According to r2SCAN, V$_{6}$Zr$_{2}$Sb$_{9}$ in P4/nmm has an absolute local spin moment on V including SOC of 1.74 Bohr magnetons.

At the r2SCAN level, Ga$_{10}$AuLa$_{2}$ in I4/mmm shows a La 5d PDOS at E$_{F}$ (states/eV/La atom) of 0.31, a La 4f PDOS at E$_{F}$ (states/eV/La atom) of 0.13, an Au 5d PDOS at E$_{F}$ (states/eV/Au atom) of 0.057, a Ga 4s PDOS at E$_{F}$ (states/eV/Ga atom) of 0.054 and a Ga 4p PDOS at E$_{F}$ (states/eV/Ga atom) of 0.16.

Experimentally, K2Si2O5 (orthorhombic) has a density of 2.46 g/cm³. At the r2SCAN level, K$_{2}$Si$_{2}$O$_{5}$ (potassium disilicate) in C2/c shows a D$_{calc}$ of 2.48 g/cm3, a decomposition energy (negative if stable) of 7 meV/atom and a cohesive energy of 5.54 eV/atom.

At the r2SCAN and HSE06 level, Sr3CuIrO6 in C2/c shows a centre of the most intense infrared absorption band of 493 cm^-1, an absolute infrared intensity of the most intense band of 826 km/mol, a total intensity of the IR-active modes of 6479 km/mol and a max. polar LO freq. of 631 cm^-1.

At the r2SCAN level, Cu2Zn5 in C2/c shows an atomic volume of 13.1 A^3/atom.

According to r2SCAN with HSE06 band edges, Mg at the In position in Ga$_{3}$InO$_{6}$ in P$\bar{1}$ (remark: further charges may be stable) has a zero-phonon line energy E$_{ZPL}$ for capture of an electron by the defect with charge 0 of 2.40 eV, a lattice relaxation energy for electron capture by the 0 charge state of 1.06 eV, a ⟨ħω⟩ (e⁻ capture, initial q = 0) of 55 meV, a HR factor S, lower limit (e⁻ capture, charge state 0) of 19.1, a classical ΔE$_{b}$ for nonradiative electron capture at charge 0 of 0.43 eV and a peak emission energy E$_{em}$ for electron capture at charge 0 (if radiative) of 1.34 eV.

Experimentally, unstrained V2Lu2O7 (Fd-3m) has an ordered moment of 0.97 μB (powder, for V, 5 K, SQUID saturation moment per V). According to HSE06, pyrochlore V$_{2}$Lu$_{2}$O$_{7}$ (+2.4% [110] uniaxial strain) has a maximum local spin moment of 0.880 Bohr magnetons, a strain energy E$_{s}$ of 4.721 meV/atom and a uniaxial stress (+ tensile, − compressive) of 5.634 GPa.

According to r2SCAN, USrBa$_{2}$O$_{6}$ in R$\bar{3}$ (remark: has imaginary modes) has an ε$_{∞}$ of 3.90, a lattice contribution to the static dielectric constant of 17.3, a refraction index of 1.97, an optical anisotropy Δn of 0.027, a reflectance in the transparent region below the gap of 0.107 and an electronic polarizability of 20.5 Å³ per formula unit.

According to HSE06, PrCa$_{2}$NaF$_{8}$ in I4/mmm (remark: 4f levels left out) has a computed E$_{g}$ of 9.24 eV.

According to r2SCAN+rVV10, PbRaBr$_{4}$ in P4/mmm has a DOS effective mass m$_{d}$* of the conduction band of 0.45 mₑ, a conduction band effective density of states N$_{c}$ at 300 K of 7.6e+18 cm⁻³, a spacing of the two lowest CBs of 1.55 eV, an effective mass (holes) of 1.3 mₑ, an effective hole mass for density of states calculations of 3.6 mₑ and a valence-band effective DOS at 300 K of 1.7e+20 cm⁻³.

According to r2SCAN, Ni$_{4}$La$_{7}$SrSe$_{8}$S$_{8}$ in Cm has a net spin moment of 0.00 μB per atom.

At the r2SCAN level, GaCo$_{2}$Ca$_{2}$C in Immm shows a formation enthalpy of -0.21 eV/atom.

According to r2SCAN+U, Ca4Fe9O17 in P1 has an electron effective mass along a of 1.2 mₑ.

At the HSE06 level, SnAgTm in P6$_{3}$mc shows a 300 K conductivity-to-relaxation-time ratio (undoped) of 98 ×10¹⁸ per Ω m s, a 600 K conductivity-to-relaxation-time ratio (undoped) of 98 ×10¹⁸ per Ω m s and a 900 K conductivity-to-relaxation-time ratio (undoped) of 99 ×10¹⁸ per Ω m s.

According to r2SCAN+U+rVV10, MnAgCsBr$_{4}$ in P2$_{1}$/m has an electron m* (∥ b) of 0.37 mₑ, an effective electron mass m*$_{e}$ (∥ [10$\bar{1}$]) of 0.39 mₑ and an electron mass in a direction 24° away from the perpendicular to the b–c plane of 0.43 mₑ.

At the r2SCAN+rVV10 level, Ga$_{3}$AsTeSe$_{2}$ in Cm (T = 300 K) shows a phonon frequency at which cumulative κ$_{lat}$ reaches 50% of the total of 45 cm^-1 and a phonon frequency at which cumulative κ$_{lat}$ reaches 90% of the total of 89 cm^-1.